Simulation summary

When As2O3 (diarsenic trioxide) (space group R3m) is calculated with HSE06+D3, the cell volume per atom is 18 Å^3/atom. Experiment gives As2O3 (P21/c) a volume of 16.56 Å³/atom (diffraction).
We ran r2SCAN+U on NiHfF6 (space group R-3) and found that its pressure derivative of the band gap is -19.1 meV/GPa, its calculated band-gap deformation potential dE_g/d ln V is 0.20 eV, its calculated hydrostatic deformation potential of the lowest direct gap (dE/d ln V) is 0.17 eV, its log-log slope of magnetic moment versus volume is -0.01 and its bulk modulus (K) is 10.4 GPa.